Simulation summary

Calculations on VRh on GaN(000-1) with r²SCAN with HSE06 band edges (remark: this method failed its lab check) yield an electron barrier of 0.30 eV and a hole barrier of 2.85 eV. Calculations on Bi(TeO3)F in Pca21 with hybrid DFT (HSE06) yield a theoretical least direct gap of 4.56 eV, a theoretical band gap with spin-orbit coupling of 4.05 eV and a theoretical least direct gap with spin-orbit coupling of 4.08 eV. With DFT (r2SCAN), we obtain for hexagonal LaNi3Ga2 in P6/mmm, No. 191 a mean Bader charge (La) of 1.45 e, a mean Bader charge (Ni) of -0.48 e and a mean Bader charge (Ga) of 0.00 e. Calculations on cubic perovskite BaNbO3 in Pm-3m, No. 221 (pH: 7) with a Pourbaix diagram (r²SCAN, with tabulated energies of ions and oxides) yield a driving force to decompose in water at pH 7 and 1.23 V of 0.44 eV per atom and a share of its atoms other than O and H that dissolve or leave as gas at pH 7 and 1.23 V of 50 %. Calculations on CsCuAmS3 in Cmcm with r²SCAN+rVV10 yield a formation energy of -1.41 eV/atom. Calculations on K2BeCl4 in P21/m with r²SCAN+rVV10 shifted to the HSE06 gap yield a refractive index at long wavelengths of 1.62, an electronic permittivity of 2.62, a refractive index at 589 nm of 1.64, a birefringence at long wavelengths of 0.006, a birefringence at 589 nm of 0.006 and a Abbe number of 55. With r²SCAN+rVV10, we obtain for monoclinic BiSn4TeSe2 in P2/m, No. 10 an interband ε2 (0.5 eV) of 37, an interband ε2 (0.75 eV) of 19, an interband ε2 (1 eV) of 14, an interband ε2 (1.25 eV) of 45, an interband ε2 (1.5 eV) of 74 and an interband ε2 (2 eV) of 40. Calculations on Ca2Sn2AsP in P4mm with DFT-PBEsol yield a lowest optical phonon at the zone centre (negative if imaginary) of 36.48 cm⁻¹, a resistivity from phonons at 300 K (in the basal plane) of 18.72 μΩ cm, a resistivity from phonons at 300 K (along c) of 103.0 μΩ cm, an electron-phonon coupling constant λ of 0.420 and an electrons' mean free path at 300 K of 9.996 nm. Calculations on SrPb2O2Se in P21/m (at 300 K) with DFT (r2SCAN) yield a median speed (heat carriers along the best direction) of 1.4 km/s and a median lifetime (heat carriers along the best direction) of 4.2 ps. With optPBE-vdW, we obtain for MgRhCuZn in Pmmm a density of states within about 0.2 eV of the Fermi level of 0.281 states/eV per atom and a mean Fermi velocity of 6.481 10⁵ m/s. With DFT (r2SCAN), we obtain for Mn2Ni9As in P4/mmm an absorption of a small sphere in water (400 to 700 nm) of 13 μm²/μm³ and an absorption of a small sphere in water (700 to 1350 nm) of 4.0 μm²/μm³. With PET-OMat-S (machine-learned potential), we obtain for VPd2Ag in Fmmm a bulk modulus of 138 GPa. Calculations on rhombohedral NiI3 in R-3, No. 148 with hybrid DFT (HSE06) yield a theoretical band gap of 0.00 eV. Calculations on monoclinic C11H16NO5P in P2_1, No. 4 with r²SCAN+rVV10 yield a mean electron effective mass of 5.30 m_e. Calculations on L12 CrNi3 with DFT (r2SCAN) yield a net magnetic moment of 0.55 μB/atom. With DFT (r2SCAN), we obtain for orthorhombic SrTcO3 in Pnma, No. 62 a mean on site force constant (Sr) of 100 N/m, a mean on site force constant (Tc) of 453 N/m and a mean on site force constant (O) of 194 N/m. With DFT (r2SCAN), we obtain for orthorhombic TiAuGa in Immm, No. 71 an electrons per atom (filled shells, Ti 3d) of 2.9, a band centre from the Fermi level (filled shells, Ti 3d) of -1.85 eV, an electrons per atom (filled shells, Au 5d) of 9.5, a band centre from the Fermi level (filled shells, Au 5d) of -5.66 eV, an electrons per atom (filled shells, Ga 4s) of 1.2 and a band centre from the Fermi level (filled shells, Ga 4s) of -7.40 eV. Calculations on monoclinic CaMg5AlGa in C2/c, No. 15 with OFR2 yield a volume of 22.9 Å³/atom. Calculations on monoclinic La3Pd2Zn4 in C2/m, No. 12 with DFT (r2SCAN) yield a volume of 22.6 Å³/atom. With DFT-PBEsol, we obtain for cubic VMnFeZn in F-43m, No. 216 (remark: doubtful) an elastic Debye temperature of 461.3 K. Calculations on orthorhombic Pd3RhTe2 in Ibam, No. 72 with DFT (r2SCAN) yield a states at the Fermi level of 0.71 per eV per atom. With DFT (r2SCAN), we obtain for tetragonal DyMn12 in I-4m2, No. 119 a states at the Fermi level per eV per atom of its element (Dy 5d) of 0.53 and a states at the Fermi level per eV per atom of its element (Mn 3d) of 0.27. Calculations on tetragonal Ti2PdSn in P4/mmm, No. 123 with DFT (r2SCAN) yield a width of hyperbolic range of 0.00 eV and a mean interband ε2 from 800 to 2500 nm of 32. Calculations on CsSi3As3 in Pbam with r²SCAN+rVV10 yield a mean Bader charge (Cs) of 0.76 e, a mean Bader charge (Si) of 0.80 e and a mean Bader charge (As) of -1.06 e. With DFT (r2SCAN), we obtain for Cu2ZnSiSe2S2 in C2 a largest shear thickness coupling k2 of 0.1 %, a largest clamped film e31f of 0.08 C/m² and a largest harvesting figure of 0.08 GPa. With r²SCAN with HSE06 band edges, we obtain for a Se(Ga) center in defect chalcopyrite ZnGa2Se4 (site 2b at 0 0 0.5) (remark: further charges may be stable) an emission width at 300 K (hole capture at charge -1) of 0.30 eV. With hybrid DFT (HSE06), we obtain for triclinic C7H19CoN12 in P-1, No. 2 a theoretical band gap of 3.57 eV. Calculations on rhombohedral YbIn2P2 in R-3m, No. 166 with DFT (r2SCAN) yield a sunlight absorbed by an opaque piece of 65 %, a daylight through a 10 nm film of 49 %, a width of hyperbolic range of 0.00 eV and a mean interband ε2 from 800 to 2500 nm of 8.4. Calculations on Sr4Ge3Si in Pmm2 with DFT (r2SCAN) yield a shear modulus of 31.5 GPa, a Young's modulus of 76.1 GPa, a Poisson ratio of 0.21, a density of 4.34 g/cm³, a hydrostatic bulk modulus of 43.1 GPa and a universal anisotropy index of 0.20. Calculations on hexagonal ScOF in P-6m2, No. 187 with hybrid DFT (HSE06) yield a theoretical least direct gap of 5.76 eV. With DD-RSH-CAM, we obtain for trigonal HgInTeI in P3m1, No. 156 (+1.6% biaxial strain in the (0001) plane, other dimensions held) a theoretical band gap of 1.50 eV. Calculations on YZrTe3 in C2/m with r²SCAN+rVV10 yield a reflectance (450 nm) of 35 %, a reflectance (550 nm) of 35 %, a reflectance (633 nm) of 36 % and a reflectance (650 nm) of 35 %.